First-principles data

[r²SCAN with spin–orbit coupling] O3-NaVS2: spin magnetisation = 0.32 T
[DFT (r2SCAN)] Y5S6 (space group #12): R at λ = 450 nm = 6 %, R at λ = 550 nm = 10 %, R at λ = 633 nm = 52 %, R at λ = 650 nm = 57 %
[SevenNet-0+D3(BJ) (machine-learned potential)] SrAcInO4 (space group #107): C44 = 49.00 GPa, Poisson's ratio ν_H in the Hill approximation = 0.306, speed of sound (longitudinal, polycrystalline) = 5.166 km s⁻¹, polycrystalline shear wave velocity = 2.734 km s⁻¹, elastic Debye temperature θ_D = 363.5 K
[DFT (r2SCAN)] NdPt4In (space group #216): per-atom electron population of the occupied In(5p) states = 1.8, occupied In 5p band centre relative to E_F = -4.13 eV
[DFT (r2SCAN)] Ti3MoC3 (space group #63), H interstitial: H binding energy (one added atom) = 0.55 eV, effective volume of one added hydrogen atom = 0.6 Å3, M_tot(host cell + one H atom) − M_tot(host cell) = 0.00 Bohr magnetons
[DFT (r2SCAN)] RbSr(BH4)3 (space group #33): formation energy from the elements = -0.4 eV per atom
[DFT (r2SCAN)] Pt3Cu4Zn (space group #71): real part of the dielectric function at 633 nm = -12, absorptive part ε_2 of the complex permittivity for 633 nm light = 24
[DFT (r2SCAN)] zirconium sulfocarbide MAX phase (space group #194): shortest Zr–C distance = 2.33 angstrom, shortest Zr–S distance = 2.69 angstrom
[DFT-PBEsol] LiNbO3-type zinc tin trioxide, uniaxial strain ε = +2.25% along [0001]: softest optical mode frequency at q = 0 (negative if unstable) = 103.6 cm^-1
[DFT (r2SCAN)] Ti2CoAl3 (space group #194): interband part of Im ε(ω) at a photon energy of 0.5 eV = 44, interband part of Im ε(ω) at a photon energy of 0.75 eV = 54, interband part of Im ε(ω) at a photon energy of 1 eV = 37, interband part of Im ε(ω) at a photon energy of 1.25 eV = 29, interband part of Im ε(ω) at a photon energy of 1.5 eV = 30, interband part of Im ε(ω) at a photon energy of 2 eV = 23
[r²SCAN with HSE06 band edges] Ba8In8O19 (space group #8), substitutional C on the O site, 4b site (0.28, 0.39, 0.22): E_CBM - E(3+/4+) = 2.14 eV, E(2+/3+) - E_VBM = 0.98 eV, E_CBM - E(2+/3+) = 1.53 eV, E(+/2+) - E_VBM = 1.58 eV, E_CBM - E(+/2+) = 0.93 eV
[SevenNet-l3i5 (machine-learned potential)] NaCuC2 (space group #123) (remark: without LO-TO splitting): top zone-centre optical mode = 1942 cm^-1
[DFT (r2SCAN)] Fe6GaGe (space group #123): L* = 78, a* value = -1, b* = 1, C* (CIELAB color) = 1
[DFT (r2SCAN)] AgRhIO6 (space group P-31c): magnetic transition temperature (MFA) = 154 K, θ_CW = 154 K, magnon bandwidth = 120 meV
[r²SCAN+rVV10 with HSE06 band edges] CuCdAlTe3 (space group #8), antisite Al on the Cu sublattice: E(0/2+) - E_VBM = 1.10 eV, E_CBM - E(0/2+) = 0.41 eV
[r²SCAN+rVV10 with HSE06 band edges] K4BeP2 (space group #166), substitutional Ni on the Be site, at the allowed chemical potentials that minimize its formation energy (remark: further charges may be stable): E_form at the VBM (q = +2) = 0.72 eV, E_form at the VBM (q = +1) = 0.40 eV, E_form at the VBM (q = 0) = 0.27 eV, E_form at the VBM (q = -1) = 2.04 eV, E_form at the VBM (q = -2) = 4.82 eV
[DFT (r2SCAN)] Sr3Zn3Bi2AsH3 (space group #146): volume per atom = 21 Å³ per atom
[r²SCAN+U shifted to the HSE06 gap] Ga2UBr6 (space group #14): index of refraction along b at a wavelength of 589 nm = 2.06, refractive index at 16° from [001] at a wavelength of 589 nm = 2.08, refractive index at 589 nm in a direction 15° from the a axis = 2.11
[DFT (r2SCAN)] RbAu2Ga (space group #53): mass density = 8.78 g cm⁻³, energy relative to competing phases = 53 meV per atom, cohesive energy (E_coh) = 2.93 eV per atom, DOS at the Fermi level = 0.24 per eV per atom
[DFT (r2SCAN)] Ti4InGeC2 (space group #187): shear modulus = 111 GPa, elastic modulus = 267 GPa, Poisson's ratio σ = 0.20, mass density = 5.91 g cm⁻³, bulk modulus (K) = 150 GPa, universal anisotropy factor A_U = 0.00
[DFT (r2SCAN)] Ta2RuNiSn2 (space group I-42d), (110) surface, 8.6 Å film: E_surf = 2.1 J m⁻²
[DFT (r2SCAN)] Fe3Ni4Ir (space group #12): shear modulus = 92.4 GPa, elastic modulus = 242 GPa, Poisson's ratio σ = 0.31, mass density = 10.6 g cm⁻³, bulk modulus (K) = 215 GPa, universal anisotropy factor A_U = 1.3
[hybrid DFT (HSE06)] In2HfS3 (space group P21/m): theoretical electronic band gap = 0.4 eV
[r²SCAN+rVV10] La3TiSb5 (space group #193), neutral La monovacancy, La-rich: formation enthalpy = 4.3 eV
[r²SCAN+rVV10] K4Li2CaSiAs4 (space group #121): mass density = 2.88 g cm⁻³, cohesive energy (E_coh) = 2.92 eV per atom
[DFT (r2SCAN)] scheelite-type silver(I) perrhenate: formation energy from the elements = -1.4 eV per atom [measured: formation enthalpy -176 kcal/mol (298 K)]
[r²SCAN+rVV10] Na6MnTe4 (space group P63mc), (10-10) surface, ending in Na over 2 Na, from the bulk band edges: CBM depth below vacuum = 1.5 eV
[r²SCANh] C-type lutetium(III) oxide: theoretical electronic band gap = 5.0 eV [measured: band gap 5.5 eV (optical edge)]
[r²SCAN+rVV10 with HSE06 band edges] InGa3As4 (space group P-43m), O on As's site, in the growth that favours it most: formation energy for E_F in the middle of the band gap = 1.97 eV
[DFT (r2SCAN)] Mg2ZnAl (space group #8): electronic DOS at the Fermi energy = 0.37 per eV per atom
[DFT (r2SCAN)] CaFeOSe (space group #62): bulk modulus B_0 = 65 GPa
[DFT (r2SCAN)] ScMgInSn (space group #47): per-atom electron population of the occupied Sc(3d) states = 2.1, occupied Sc 3d band centre relative to E_F = -1.81 eV, per-atom electron population of the occupied In(5s) states = 1.3, occupied In 5s band centre relative to E_F = -5.87 eV, per-atom electron population of the occupied In(5p) states = 2.5, occupied In 5p band centre relative to E_F = -3.21 eV